Q: What does B3PW91 give for BaMg2AsBi (space group P3m1)?
A: The calculated Eg (direct) is 1.516 eV.

Task: estimate the DFT-r2SCAN result for Nb5Ru6Ge (niobium ruthenium germanide) (space group Immm).
Answer: resistivity × MFP, worst axis 22.1 ×10⁻¹⁶ Ω m²

Task: estimate the G0W0+BSE result for silver hexafluorotantalate (space group R-3m).
Answer: lowest direct exciton binding energy 2.683 eV and refractive index at 589 nm including excitonic effects 1.595

Task: estimate the DFT-r2SCAN result for Tb3Rh3Ga8 intermetallic (space group Immm).
Answer: ⟨ε2^inter⟩ (800–2500 nm) 34

Task: estimate the r²SCAN+rVV10 result for Y3AlC3 (yttrium aluminum carbide) (space group Pmma).
Answer: average Y Bader charge 1.72 e, average Al Bader charge -0.34 e and average C Bader charge -1.61 e

Task: estimate the r²SCAN+rVV10 result for BiTeS4 (space group P1).
Answer: enthalpy of formation -0.14 eV per atom

Task: estimate the r²SCAN+rVV10 result for Rb2SrI2Cl2 (space group I4/mmm).
Answer: Sr–Cl nearest-neighbor distance 2.78 Å, Sr–I nearest-neighbor distance 3.22 Å and Rb–I nearest-neighbor distance 3.61 Å

Q: What does DFT-r2SCAN give for Cu2AlBSe4 (space group I-4) (for T = 300 K)?
A: The lattice contribution to the thermal conductivity along a within one grain of size 100 nm is 2.4 W/(m K), the phonon thermal conductivity in the b direction inside one 100 nm grain is 2.4 W/(m K) and the phonon thermal conductivity in the c direction inside one 100 nm grain is 2.3 W/(m K).

Task: estimate the r²SCAN+rVV10 result for C7H8IN (space group P2_12_12_1).
Answer: average Bader volume of C 10.5 Å3, average Bader volume of H 6.0 Å3, average Bader volume of N 15.1 Å3 and average Bader volume of I 46.4 Å3

Task: estimate the DFT-HSE06 result for Nb on Hf's site in cubic Hf3N4 (space group I-43d).
Answer: ε(0/+) − Ev 1.79 eV and Ec − ε(0/+) 0.15 eV

Q: What does DFT-r2SCAN give for Na2MnH9 (space group P-62m)?
A: The convex hull distance ΔE_hull is 0.0 meV atom⁻¹, the cohesive energy (E_coh) is 2.34 eV per atom and the density ρ is 1.89 g/cm3.

Q: What does DFT-r2SCAN give for CaRh3Si2 (calcium rhodium silicide) (space group P6/mmm)?
A: The net magnetization is 0.00 μB/atom.

Experiment gives Cu2ZnSiS4 (Pmn21) a = 7.437, b = 6.4, c = 6.139 Å (single crystal, 296 K, single-crystal X-ray diffraction, on the paper's own axes) and a density of 3.97 g/cm³ (orthorhombic wurtz-stannite, calculated from X-ray cell).
Task: estimate the DFT-r2SCAN result for wurtz-stannite CZSiS.
Answer: lattice parameter a 7.307 Å, lattice parameter b 6.410 Å, unit cell dimension c 6.114 Å, density ρ 4.045 g/cm3, nearest-neighbor distance averaged over all atoms 2.197 Å and shortest Si nearest-neighbour distance 2.136 Å

Q: What does r²SCAN+U+rVV10 give for CsV3Br12 (space group R3c)?
A: The saturation magnetic polarisation Js is 0.066 T and the spin polarisation at the Fermi level is 100 %.

Q: What does DFT-HSE06 give for the (110) surface of Mg4P6N12S (space group I-43m) (ending in half a plane of P over 2 N, from the bulk band edges)?
A: The VBM depth below vacuum is 7.67 eV.

Q: What does DFT-r2SCAN give for NbPt6In intermetallic (space group P4/mmm)?
A: The occupation n_4d per Nb atom is 4.0, the centroid of the occupied Nb 4d PDOS (EF = 0) is -4.23 eV, the occupation n_5d per Pt atom is 9.0, the centroid of the occupied Pt 5d PDOS (EF = 0) is -3.80 eV, the occupation n_5s per In atom is 1.2 and the centroid of the occupied In 5s PDOS (EF = 0) is -6.77 eV.

Q: What does DFT-r2SCAN give for Li2Nb3O3 (lithium niobium oxide) (space group Cm)?
A: The enthalpy of formation is -1.93 eV per atom.

Task: estimate the DFT-r2SCAN result for half-Heusler PrNiBi.
Answer: modulus of rigidity 45 GPa and E 114 GPa

Task: estimate the HSEsol result for La2CoNiO6 (lanthanum cobalt nickel oxide) (space group R-3).
Answer: cell volume per atom 11.0 Å³/atom

Task: estimate the DFT-HSE06 result for Ti4IrNi3 (space group R-3m).
Answer: lowest Γ-point phonon frequency excluding acoustic modes (imaginary reported as negative) -116.6 cm-1

Task: estimate the MS2 result for PrPt intermetallic (space group Pnma).
Answer: cell volume per atom 23.8 Å³/atom

Q: What does PBEsol + SOC give for Sc3PtAl3Ge2 (scandium platinum aluminum germanide) (space group P-62m)?
A: The electrical resistivity along the a axis at room temperature is 47 uOhm cm and the ρ (I ∥ c) at room temperature is 72 uOhm cm.

Task: estimate the SevenNet-l3i5 (machine-learned potential) result for a neutral missing scandium atom (VSc) (12-fold site) in Sc4ZrCu intermetallic (space group P4/mmm) (24-atom supercell, referenced to the pure elements).
Answer: defect formation enthalpy ΔHf 1.69 eV

Q: What does DFT-PBEsol give for CaIr2GaSi (calcium iridium gallium silicide) (space group P4/nmm)?
A: The lowest Γ-point phonon frequency excluding acoustic modes (imaginary reported as negative) is 57.58 cm-1.